* Al3 Ge2 Ru1 Sc3 [P-62m]: DFT-r2SCAN CIELAB lightness 74, CIE 1976 a* coordinate 4, b* value -5, chroma C* 7
* Cu1 Ge4 Ni2 [R-3m]: DFT-r2SCAN bulk modulus 121 GPa
* Bi1 Cu1 O8 W2 [P-1]: DFT-r2SCAN EFG tensor eigenvalue V_zz for Bi 21.3 ×10²¹ V/m², Bi quadrupolar asymmetry parameter η_Q 0.48, Bi quadrupolar coupling constant C_Q (absolute value) 217 MHz, highest nuclear quadrupole resonance frequency of bismuth 35.5 MHz, EFG tensor eigenvalue V_zz for Cu -8.12 ×10²¹ V/m², Cu quadrupolar asymmetry parameter η_Q 0.47
* In1 P1 S4 [I-4]: DFT-r2SCAN single-crystal elastic constant C11 38.0 GPa, single-crystal elastic constant C12 5.1 GPa, single-crystal elastic constant C13 20.6 GPa, single-crystal elastic constant C33 35.1 GPa, single-crystal elastic constant C44 20.3 GPa, single-crystal elastic constant C66 12.6 GPa; vs measured: C11 = 43.8 GPa (Brillouin scattering), C12 = 8.9 GPa (Brillouin scattering), C13 = 26.6 GPa (Brillouin scattering), C33 = 40.7 GPa (Brillouin scattering), C44 = 22.8 GPa (Brillouin scattering), C66 = 13.92 GPa (Brillouin scattering)